Simulation summary

Cr3Ir in Pm-3n, no. 223, tin-for-iridium substitution (Sn_Ir), 1 in 8 by DFT (r2SCAN) → electronic density of states near the Fermi level (within about 0.4 eV) 1.196 states/eV per atom
AlB2-type lutetium diboride in P6/mmm, no. 191 by HISS → electronic density of states near the Fermi level (within about 0.4 eV) 0.205 states/eV per atom
Co2HfSi2 in Fmmm, no. 69 by r2SCAN+rVV10 → electronic density of states near the Fermi level (within about 0.4 eV) 0.469 states/eV per atom
La2Zn2Al3 in P21/m, no. 11, neutral aluminum vacancy (V_Al) (9-fold site), 28-atom cell by DFT (r2SCAN) → electronic density of states near the Fermi level (within about 0.4 eV) 0.550 states/eV per atom
HfSc3Ga4Sb4 in I4mm by DFT (LDA) → electronic density of states near the Fermi level (within about 0.4 eV) 0.457 states/eV per atom
Ca3Fe2O5Cl2 in I4/mmm by r2SCAN-L → electronic density of states near the Fermi level (within about 0.4 eV) 0.299 states/eV per atom, spin polarization ratio near the Fermi energy -31.11 %, maximum spin magnetic moment on a single atom 3.438 μ_B
Y2AlIr3 in R-3m, no. 166 by DFT (r2SCAN) → electronic density of states near the Fermi level (within about 0.4 eV) 0.554 states/eV per atom
Mo3Pd13 in Amm2 by rev-vdW-DF2 → electronic density of states near the Fermi level (within about 0.4 eV) 0.928 states/eV per atom
BaCoO2 in Cmme, +1.5% biaxial strain in the (010) plane by AM05 → electronic density of states near the Fermi level (within about 0.4 eV) 0.914 states/eV per atom, maximum spin magnetic moment on a single atom 2.065 μ_B
TiNb2Pt in P42/mmc, Hf substituting for Ti, 1 in 8 by hybrid DFT (HSE06) → electronic density of states near the Fermi level (within about 0.4 eV) 0.547 states/eV per atom
Si11C3 in Cm, no. 8 by DFT-PBEsol → electronic density of states near the Fermi level (within about 0.4 eV) 0.193 states/eV per atom
Ag5Pb2O6 in P-31m, no. 162, neutral silver vacancy (V_Ag) (3-fold site), 26-atom cell by DFT (r2SCAN) → electronic density of states near the Fermi level (within about 0.4 eV) 0.072 states/eV per atom
HfTaS2Se2 in P3m1, no. 156, neutral sulfur-on-selenium antisite defect (S_Se) (next to 3 Hf), 24-atom cell by mBEEF → electronic density of states near the Fermi level (within about 0.4 eV) 0.338 states/eV per atom
Ru4NiGe5 in C2/m by r2SCAN+rVV10 → electronic density of states near the Fermi level (within about 0.4 eV) 0.519 states/eV per atom
W4Mo3 in R3m, no. 160 by hybrid DFT (HSE06) → electronic density of states near the Fermi level (within about 0.4 eV) 0.386 states/eV per atom
ordered Ta0.875Nb0.125C in R-3m, no. 166, chlorine-for-carbon substitution (Cl_C) (site 1 of 4), 12.5% Cl by DFT (r2SCAN) → electronic density of states near the Fermi level (within about 0.4 eV) 0.291 states/eV per atom
NbWS3Te in Pm, no. 6, neutral sulfur vacancy (V_S) (site 2 of 3), 36-atom cell by r2SCAN+SOC → electronic density of states near the Fermi level (within about 0.4 eV) 0.381 states/eV per atom
ZrPtSTeSe2 in Cm by MS-PBEl → electronic density of states near the Fermi level (within about 0.4 eV) 0.140 states/eV per atom
Sc4IrCu3 in I4/mmm, I4/mmm order with 42% unlike pairs by DFT-PBEsol → electronic density of states near the Fermi level (within about 0.4 eV) 0.720 states/eV per atom, energy difference ΔE with respect to the P4/mmm ordered configuration -15.38 meV per atom
NiTeO in P4/nmm, no. 129, nitrogen-for-oxygen substitution (N_O), 25% N by hybrid DFT (HSE06) (remark: doubtful: this method may have relaxed the cell to another structure than the given one) → electronic density of states near the Fermi level (within about 0.4 eV) 0.226 states/eV per atom
Fe2Co5 in C2/m by DFT (r2SCAN) → electronic density of states near the Fermi level (within about 0.4 eV) 0.751 states/eV per atom, spin polarization ratio near the Fermi energy -65.40 %, maximum spin magnetic moment on a single atom 2.831 μ_B
ZrMnZn4 in F-43m, no. 216, neutral interstitial oxygen atom (O_i), 24-atom cell by hybrid DFT (HSE06) → electronic density of states near the Fermi level (within about 0.4 eV) 0.379 states/eV per atom, spin polarization ratio near the Fermi energy -20.51 %, total magnetic moment per cell 8.323 μ_B, maximum spin magnetic moment on a single atom 4.091 μ_B
Nb2Sn2S7Se in P3m1, no. 156 by LDA (VWN) → electronic density of states near the Fermi level (within about 0.4 eV) 0.519 states/eV per atom
L12 CrPt3 in Pm-3m, no. 221 by SCAN+rVV10 → electronic density of states near the Fermi level (within about 0.4 eV) 0.992 states/eV per atom, spin polarization ratio near the Fermi energy 52.95 %, maximum spin magnetic moment on a single atom 3.086 μ_B; vs measured: ordered moment = 2.88 μB (for Cr, polarized neutron diffraction)
TaCo in P21/m, no. 11 by DFT-PBEsol → electronic density of states near the Fermi level (within about 0.4 eV) 0.665 states/eV per atom
MgYCu2 in Fm-3m, no. 225, scandium-for-yttrium substitution (Sc_Y), 1 in 8 by BEEF-vdW → electronic density of states near the Fermi level (within about 0.4 eV) 0.668 states/eV per atom
protactinium(IV) oxide in Fm-3m, no. 225 by LDA+U → electronic density of states near the Fermi level (within about 0.4 eV) 0.999 states/eV per atom
Ti2NbCo6Ni3 in R3m, no. 160 by DFT (r2SCAN) → electronic density of states near the Fermi level (within about 0.4 eV) 0.939 states/eV per atom
Mg4Ag2Au4InPb in P2/m by r2SCAN+rVV10+SOC → electronic density of states near the Fermi level (within about 0.4 eV) 0.277 states/eV per atom
Au2Cu2Sn in P4/mbm by SOGGA → electronic density of states near the Fermi level (within about 0.4 eV) 0.271 states/eV per atom
Sc3Ni8In in R3m, no. 160 by DFT (r2SCAN) → electronic density of states near the Fermi level (within about 0.4 eV) 0.792 states/eV per atom
Ga3Al5N7Sb in P3m1, no. 156 by DFT-PBEsol → electronic density of states near the Fermi level (within about 0.4 eV) 0.083 states/eV per atom